Calculated properties

Tutton salt Rb2Ni(SeO4)2·6H2O | r²SCAN+U | cell volume per atom: 11.5 Å³ per atom [measured: volume = 11.56 Å³/atom (293 K, diffraction)]
rock-salt ScSb | the RPA on formation and cohesion (on r²SCAN's orbitals) | compound formation energy from RPA total energies: -1.05 eV atom⁻¹ | RPA cohesive energy: 4.39 eV atom⁻¹ [measured: formation enthalpy = -224 kJ/mol (298 K, direct synthesis calorimetry), cohesive energy = 774 kJ/mol (heats of formation)]
strontium iridium niobium oxide Sr2IrNbO6 [#12] | r²SCAN | shortest Nb–O bond length: 1.98 Å | shortest Ir–O bond length: 2.04 Å | shortest Sr–O bond length: 2.55 Å
cubic Y2O3, (Zr_Y–Zr_Y) defect complex | HSE06 | metastable transition level ε(2+/1+) measured from the VBM: 4.87 eV | metastable transition level ε(2+/1+) measured down from the CBM: 0.79 eV | metastable transition level ε(1+/0) measured from the VBM: 4.79 eV | metastable transition level ε(1+/0) measured down from the CBM: 0.87 eV
AlSbO4 [#65], gap: G0W0, wavelength: 589, thickness: 500 | r²SCAN with independent particles and G0W0's gap, where absorption reaches 1 per μm (remark: 0.72 eV above the gap) | optical absorption edge taken at α = 1 μm⁻¹: 5.42 eV
cerium niobium oxide CeNbO4 [#15] | r²SCAN+U | bulk modulus divided by modulus of rigidity: 2.55 | speed of longitudinal sound waves: 5.44 km s⁻¹ | v_t: 2.76 km s⁻¹ | average sound velocity: 3.09 km s⁻¹ | Debye temperature T_D: 385 K | minimum lattice thermal conductivity: 1.1 W m-1 K-1
ordered Mg0.125Zn0.875Se [#216], Ta_Mg | HSE06 (remark: further charges may be stable) | transition level ε(3+/2+) measured from the VBM: 0.41 eV | transition level ε(3+/2+) measured down from the CBM: 2.08 eV | transition level ε(2+/1+) measured from the VBM: 0.96 eV | transition level ε(2+/1+) measured down from the CBM: 1.53 eV
MgGa2Cl6 [C2/c] | r²SCAN+rVV10 | computed smallest valence-to-conduction band separation at the same k-point: 3.87 eV
molybdenum titanium carbide MoTi2C [#63] | WC | DOS within ~0.2 eV of E_F: 0.687 states/eV per atom
potassium silver gallium fluoride K2AgGaF6 [#225] | r²SCAN | VB1–VB2 splitting: 0.00 eV
W2IrPt [Pmm2] | r²SCAN | incompressibility: 342 GPa
KNaHfO3 [C2/c] | r²SCAN shifted to the HSE06 gap | direct absorption onset at α = 1 μm⁻¹: 5.56 eV | computed absorption threshold measured from the band-gap energy: 0.34 eV | direct absorption onset at α = 10 μm⁻¹: 6.66 eV | direct optical absorption coefficient α at λ = 589 nm: 0.00 per μm | ideal solar cell efficiency η (thickness L = 0.5 μm, direct absorption): 0.0 %